{"compound": "TiPt2Al4", "space_group": "R-3m", "method": "r2SCAN meta-GGA", "energy above hull [meV/atom]": 1, "cohesive energy [eV/atom]": 5.28, "states at Fermi level [per eV per atom]": 0.45, "unenhanced Sommerfeld coefficient [mJ/(mol K²)]": 7.42, "density [g/cm³]": 8.21, "formation energy with spin-orbit coupling [eV/atom]": -0.929}
{"compound": "Sr2EuS3", "space_group": "No. 164", "method": "r2SCAN+rVV10", "energy above hull [meV/atom]": 12, "cohesive energy [eV/atom]": 5.06, "states at Fermi level [per eV per atom]": 0.19, "unenhanced Sommerfeld coefficient [mJ/(mol K²)]": 2.64, "density [g/cm³]": 4.42}
{"compound": "Nb2BN", "space_group": "No. 63", "method": "r2SCAN meta-GGA", "energy above hull [meV/atom]": 33, "cohesive energy [eV/atom]": 7.02, "states at Fermi level [per eV per atom]": 0.26, "unenhanced Sommerfeld coefficient [mJ/(mol K²)]": 2.40, "density [g/cm³]": 7.92, "observed": "density 7.85 g/cm³ (orthorhombic, powder, X-ray density, nitrogen-deficient Nb2BN(1-x), X-ray diffraction)"}
{"compound": "Ba6P2NS", "space_group": "No. 14", "method": "r2SCAN+rVV10", "energy above hull [meV/atom]": 84, "cohesive energy [eV/atom]": 4.08, "states at Fermi level [per eV per atom]": 0.27, "unenhanced Sommerfeld coefficient [mJ/(mol K²)]": 6.5, "density [g/cm³]": 4.66}
{"compound": "Mg2Pd4InSn", "space_group": "R-3m", "method": "r2SCAN meta-GGA", "energy above hull [meV/atom]": 0.0, "cohesive energy [eV/atom]": 3.87, "states at Fermi level [per eV per atom]": 0.32, "unenhanced Sommerfeld coefficient [mJ/(mol K²)]": 6.08, "density [g/cm³]": 8.82, "formation energy with spin-orbit coupling [eV/atom]": -0.682}
{"compound": "IrGa", "space_group": "No. 198", "method": "r2SCAN meta-GGA", "energy above hull [meV/atom]": 20, "cohesive energy [eV/atom]": 5.40, "states at Fermi level [per eV per atom]": 0.32, "unenhanced Sommerfeld coefficient [mJ/(mol K²)]": 1.52, "density [g/cm³]": 15.15, "formation energy with spin-orbit coupling [eV/atom]": -0.398, "observed": "IrGa (Pm-3m): formation enthalpy -86.6 kJ/mol (by direct synthesis calorimetry)"}
{"compound": "Y3Zn9In2", "space_group": "No. 71", "method": "r2SCAN meta-GGA", "energy above hull [meV/atom]": 42, "cohesive energy [eV/atom]": 2.56, "states at Fermi level [per eV per atom]": 0.37, "unenhanced Sommerfeld coefficient [mJ/(mol K²)]": 12.0, "density [g/cm³]": 6.84}
{"compound": "Ta6MoIr", "space_group": "No. 139", "method": "r2SCAN meta-GGA", "energy above hull [meV/atom]": 17, "cohesive energy [eV/atom]": 7.88, "states at Fermi level [per eV per atom]": 0.48, "unenhanced Sommerfeld coefficient [mJ/(mol K²)]": 9.04, "density [g/cm³]": 16.69, "formation energy with spin-orbit coupling [eV/atom]": -0.330}
{"compound": "Fe4Ni15Ge", "space_group": "P4/mmm", "method": "r2SCAN meta-GGA", "energy above hull [meV/atom]": 7, "cohesive energy [eV/atom]": 4.76, "states at Fermi level [per eV per atom]": 0.60, "unenhanced Sommerfeld coefficient [mJ/(mol K²)]": 28.4, "density [g/cm³]": 8.96}
{"compound": "Ba2Cu2Zn15", "space_group": "No. 166", "method": "r2SCAN meta-GGA", "energy above hull [meV/atom]": 89, "cohesive energy [eV/atom]": 1.92, "states at Fermi level [per eV per atom]": 0.39, "unenhanced Sommerfeld coefficient [mJ/(mol K²)]": 17.5, "density [g/cm³]": 7.03}
{"compound": "MnRuIr3", "space_group": "No. 12", "method": "r2SCAN meta-GGA", "energy above hull [meV/atom]": 52, "cohesive energy [eV/atom]": 6.34, "states at Fermi level [per eV per atom]": 0.84, "unenhanced Sommerfeld coefficient [mJ/(mol K²)]": 9.95, "density [g/cm³]": 17.51, "formation energy with spin-orbit coupling [eV/atom]": -0.170}
{"compound": "Ag4OF2", "space_group": "No. 139", "method": "r2SCAN meta-GGA", "energy above hull [meV/atom]": 86, "cohesive energy [eV/atom]": 2.95, "states at Fermi level [per eV per atom]": 0.10, "unenhanced Sommerfeld coefficient [mJ/(mol K²)]": 1.61, "density [g/cm³]": 7.12}
{"compound": "Rh2CuBi", "space_group": "No. 225", "method": "r2SCAN meta-GGA", "energy above hull [meV/atom]": 102, "cohesive energy [eV/atom]": 4.26, "states at Fermi level [per eV per atom]": 0.76, "unenhanced Sommerfeld coefficient [mJ/(mol K²)]": 7.20, "density [g/cm³]": 12.68, "formation energy with spin-orbit coupling [eV/atom]": 0.061}
{"compound": "Gd5Ru19P12", "space_group": "No. 189", "method": "r2SCAN meta-GGA", "energy above hull [meV/atom]": 0.0, "cohesive energy [eV/atom]": 5.93, "states at Fermi level [per eV per atom]": 0.43, "unenhanced Sommerfeld coefficient [mJ/(mol K²)]": 36.7, "density [g/cm³]": 9.54}
{"compound": "Ba2AuIn2", "space_group": "No. 12", "method": "r2SCAN meta-GGA", "energy above hull [meV/atom]": 86, "cohesive energy [eV/atom]": 3.08, "states at Fermi level [per eV per atom]": 0.75, "unenhanced Sommerfeld coefficient [mJ/(mol K²)]": 8.90, "density [g/cm³]": 6.80, "formation energy with spin-orbit coupling [eV/atom]": -0.631}
{"compound": "BaLaI4", "space_group": "No. 15", "method": "r2SCAN+rVV10", "energy above hull [meV/atom]": 0.0, "cohesive energy [eV/atom]": 3.92, "states at Fermi level [per eV per atom]": 0.016, "unenhanced Sommerfeld coefficient [mJ/(mol K²)]": 0.24, "density [g/cm³]": 5.31, "formation energy with spin-orbit coupling [eV/atom]": -1.859}
{"compound": "KCo2S2", "space_group": "No. 139", "method": "r2SCAN meta-GGA", "energy above hull [meV/atom]": 17, "cohesive energy [eV/atom]": 3.98, "states at Fermi level [per eV per atom]": 0.37, "unenhanced Sommerfeld coefficient [mJ/(mol K²)]": 4.35, "density [g/cm³]": 3.98}
{"compound": "BaNiAs", "space_group": "Pnma", "method": "r2SCAN+rVV10", "energy above hull [meV/atom]": 60, "cohesive energy [eV/atom]": 4.24, "states at Fermi level [per eV per atom]": 0.80, "unenhanced Sommerfeld coefficient [mJ/(mol K²)]": 5.64, "density [g/cm³]": 6.01}
{"compound": "Ho5NiPb3", "space_group": "No. 193", "method": "r2SCAN meta-GGA", "remark": "4f levels left out", "energy above hull [meV/atom]": 13, "states at Fermi level [per eV per atom]": 0.73, "unenhanced Sommerfeld coefficient [mJ/(mol K²)]": 15.48, "density [g/cm³]": 10.57, "formation energy with spin-orbit coupling [eV/atom]": -0.669}
{"compound": "Mg12In5Bi2", "space_group": "No. 12", "method": "r2SCAN meta-GGA", "energy above hull [meV/atom]": 108, "cohesive energy [eV/atom]": 2.03, "states at Fermi level [per eV per atom]": 0.39, "unenhanced Sommerfeld coefficient [mJ/(mol K²)]": 17.3, "density [g/cm³]": 4.60, "formation energy with spin-orbit coupling [eV/atom]": -0.071}
{"compound": "Sc5SiTe5", "space_group": "No. 12", "method": "r2SCAN+rVV10", "energy above hull [meV/atom]": 33, "cohesive energy [eV/atom]": 4.80, "states at Fermi level [per eV per atom]": 0.27, "unenhanced Sommerfeld coefficient [mJ/(mol K²)]": 6.9, "density [g/cm³]": 5.14, "formation energy with spin-orbit coupling [eV/atom]": -1.306}
{"compound": "Hf4NbN4", "space_group": "No. 87", "method": "r2SCAN meta-GGA", "energy above hull [meV/atom]": 49, "cohesive energy [eV/atom]": 7.33, "states at Fermi level [per eV per atom]": 0.31, "unenhanced Sommerfeld coefficient [mJ/(mol K²)]": 6.57, "density [g/cm³]": 12.67, "formation energy with spin-orbit coupling [eV/atom]": -1.653}
{"compound": "Ti2RhIr5", "space_group": "No. 55", "method": "r2SCAN meta-GGA", "energy above hull [meV/atom]": 0.0, "cohesive energy [eV/atom]": 7.07, "states at Fermi level [per eV per atom]": 0.72, "unenhanced Sommerfeld coefficient [mJ/(mol K²)]": 13.52, "density [g/cm³]": 16.92, "formation energy with spin-orbit coupling [eV/atom]": -0.764}
{"compound": "Ba2MgIn3", "space_group": "No. 69", "method": "r2SCAN meta-GGA", "energy above hull [meV/atom]": 58, "cohesive energy [eV/atom]": 2.65, "states at Fermi level [per eV per atom]": 0.37, "unenhanced Sommerfeld coefficient [mJ/(mol K²)]": 5.22, "density [g/cm³]": 5.19}